r²SCAN predicts that Mg5Pd4Pt (P4/mmm) has a formation energy of -0.8 eV per atom.
r2SCAN+rVV10 gives monoclinic C$_{5}$H$_{5}$AgO$_{4}$ (C2/c) a formation energy of -0.5 eV per atom.
r²SCAN predicts that orthorhombic B$_{4}$NAsSb$_{2}$ (Amm2) has a formation energy of 0.5 eV per atom.
r²SCAN gives orthorhombic AuCu$_{5}$Sc$_{6}$ (Cmmm) a formation energy of -0.4 eV per atom.
r2SCAN+rVV10 gives monoclinic AuAgSb$_{2}$Te$_{2}$ (Cc) a formation energy of -0.1 eV per atom.
r²SCAN predicts that monoclinic GeSnO$_{4}$ (Cc) has a formation energy of -1.6 eV per atom.
r2SCAN+rVV10 gives monoclinic Bi$_{6}$Sc$_{5}$Ca (C2/m) a formation energy of -0.9 eV per atom.
r²SCAN predicts that cubic CuNiLi$_{2}$H$_{6}$ (Fm$\bar{3}$m) has a formation energy of -0.2 eV per atom.
HSE06+D3(BJ) predicts that monoclinic Ga$_{3}$InTeSe$_{3}$ (Cm) has a formation energy of -0.5 eV per atom.
r²SCAN gives rhombohedral B$_{7}$C$_{6}$N$_{7}$ (R3m) a formation energy of -0.8 eV per atom.
r²SCAN gives orthorhombic MnVNb (Imma) a formation energy of -0.1 eV per atom.
r2SCAN+U predicts that monoclinic Cu$_{3}$Bi$_{2}$O$_{8}$ (P2$_{1}$/c) has a formation energy of -0.8 eV per atom.
r²SCAN gives cubic PtNiPuU (F$\bar{4}$3m) a formation energy of -0.5 eV per atom.
RPA@r2SCAN gives NaSrBi (F-43m) a formation energy of -0.8 eV per atom.
r²SCAN predicts that tetragonal Rh$_{9}$NiCr$_{2}$ (P4/mmm) has a formation energy of -0.1 eV per atom.
r²SCAN predicts that tetragonal Co$_{4}$Ti$_{4}$Si$_{7}$ (I4/mmm) has a formation energy of -0.7 eV per atom.
vdW-DF3-opt2 predicts that tetragonal Sc$_{4}$SbTe$_{3}$ (I4/mmm) has a formation energy of -1.1 eV per atom.
r²SCAN gives rhombohedral PaNaN$_{2}$ (R$\bar{3}$m) a formation energy of -1.4 eV per atom.
PBEsol predicts that tetragonal SnIn$_{4}$Sb (P4/mmm) has a formation energy of 0.0 eV per atom.
r²SCAN gives YTaGe (P4/nmm) a formation energy of -0.7 eV per atom.
r²SCAN predicts that tetragonal ZnCuPd$_{2}$ (P4/mmm) has a formation energy of -0.4 eV per atom.
vdW-DF2 gives VSn2 (P6422) (remark: doubtful: it includes the strain energy of another functional's geometry) a formation energy of 0.6 eV per atom.
r²SCAN gives orthorhombic Ba$_{4}$B$_{11}$O$_{20}$F (Cmc2$_{1}$) a formation energy of -2.9 eV per atom.
r²SCAN predicts that cubic AuPd (Fd$\bar{3}$m) has a formation energy of -0.1 eV per atom.
AM05 predicts that BaZn (P63/mmc) (remark: doubtful: it includes the strain energy of another functional's geometry) has a formation energy of 0.0 eV per atom.
r²SCAN predicts that orthorhombic Zn$_{6}$Au$_{2}$Cu$_{3}$ (Imm2) has a formation energy of -0.1 eV per atom.
r²SCAN gives Mg2Pd8Sn (C2/m) a formation energy of -0.5 eV per atom.
PBEsol predicts that orthorhombic PdCa$_{3}$As$_{4}$ (Immm) has a formation energy of -0.9 eV per atom.
r2SCAN+rVV10 gives rhombohedral BiCsS$_{2}$ (R$\bar{3}$m) a formation energy of -0.9 eV per atom.
r2SCAN+U predicts that monoclinic RuCoO$_{4}$ (P2$_{1}$/c) has a formation energy of -1.1 eV per atom.
LDA predicts that KVO3 (Pbcm) has a formation energy of -2.6 eV per atom. In experiments on it, the formation enthalpy is -1170 kJ/mol, or -2.425 eV/atom (orthorhombic).
HSE06 predicts that MnP-type platinum monogermanide (Pnma) has a formation energy of -0.6 eV per atom. Experimentally, it has a formation enthalpy of -0.4705 eV/atom (direct synthesis calorimetry).